Calculations on orthorhombic Ta-V-W compound TaV$_5$W$_6$ (Immm) with r2SCAN meta-GGA yield a volume of 14.8 A^3/atom.
With r2SCAN meta-GGA, we obtain for Cr2CoNi6 (Fmmm) a K$_0$ of 178 GPa.
Calculations on HfGa2 (I41/amd) with r2SCAN with spin–orbit coupling (remark: The undoped crystal's own electrons and holes change the coefficient by 10 μV/K or more up to 10²¹ per cm³ at 300 K, up to 10²¹ at 600 K and up to 10²¹ at 900 K, and the second set's often at heavier doping and lower temperature too. Those values hang on the overlap, and on giving electrons and holes the same relaxation time. HSE06 gives these bands no gap) yield an intrinsic S at T = 300 K (DOS scattering model) of 2 μV K⁻¹, an intrinsic S at T = 600 K (DOS scattering model) of 7 μV K⁻¹ and an intrinsic S at T = 900 K (DOS scattering model) of 13 μV K⁻¹.
With r2SCAN+rVV10, we obtain for orthorhombic rubidium barium plutonium bromide RbBa$_2$PuBr$_8$ (Pmmm) an electron band mass of 38.00 m_0.
With r2SCAN+D4, we obtain for rhombohedral AuSbTe$_3$ (R$\bar{3}$m) a magnetization M of 0.00 μB per atom.
With HSE06 hybrid DFT, we obtain for triclinic silver chromium fluoride AgCrF$_6$ (P$\bar{1}$) (remark: relaxed again to a b axis 6% longer than its try's) a HSE06 integrated intensity of the strongest infrared band of 1171 km/mol per formula unit, a HSE06 total integrated infrared absorption intensity per unit volume of 31.46 km/mol per Å³, a strongest IR line intensity normalized to the sum of all IR intensities, calculated with HSE06 of 33 % and a highest zone-centre vibrational wavenumber from HSE06, excluding the LO shift of 655 cm^-1.
With SOGGA, we obtain for TaPd2 (Cmcm) a volume of 15.4 A^3/atom. In experiments on TaPd2 (Immm), the volume is 15.36 Å³/atom (diffraction).
Calculations on cubic perovskite lanthanum gallate with TPSSh yield a computed lowest direct band-gap energy E$_{dir}$ of 4.475 eV and a median optical transition energy of 8.921 eV. In the lab, LaGaO3 (Pnma) shows a band gap of 4.4 eV.
With r2SCAN meta-GGA, we obtain for cubic Y-Rh-In compound Y$_4$RhIn (F$\bar{4}$3m) an orbital-resolved DOS at E$_F$ for Y 4d (eV⁻¹ per Y atom) of 0.60, an orbital-resolved DOS at E$_F$ for Rh 4d (eV⁻¹ per Rh atom) of 0.14, an orbital-resolved DOS at E$_F$ for In 5s (eV⁻¹ per In atom) of 0.008 and an orbital-resolved DOS at E$_F$ for In 5p (eV⁻¹ per In atom) of 0.26.
Calculations on a B-for-Sn substitution (BSn) in α-PbO2-type tin dioxide (Pbcn) (1 in 8) with r2SCAN+D3(BJ) yield a cell spin magnetic moment of 1 μB and a largest local spin magnetic moment μ$_{spin}$ of 0.555 μB.
Calculations on the (100) surface of Fe2CoPdNi2 (C2/m) (11.3 Å film) with r2SCAN meta-GGA yield a surface energy of 2.08 J/m^2.
Calculations on monoclinic sodium calcium gold oxide Na$_3$Ca$_2$AuO$_6$ (C2/m) with r2SCAN meta-GGA yield a K$_0$ of 80 GPa.
With HSE06 hybrid DFT, we obtain for Ba2GeTe2Se2 (P21/m) a computed direct band gap of 1.57 eV.
Calculations on a N-for-Se substitution (NSe) in tetragonal ordered Mg$_{0.5}$Cd$_{0.5}$Se (P$\bar{4}$m2) (in the growth that favours it most) with r2SCAN+rVV10 with HSE06 band edges yield a formation energy ΔE$_f$ with the Fermi level at the center of the bandgap of 2.51 eV.
With r2SCAN meta-GGA, we obtain for monoclinic Hf$_2$N$_2$Po (P2$_1$/m) an E$_f$ of -1.53 eV/atom.
Calculations on monoclinic Zn$_2$Si$_2$AsP$_3$ (C2) with HSE06 with spin-orbit coupling yield a computed band gap of 1.88 eV.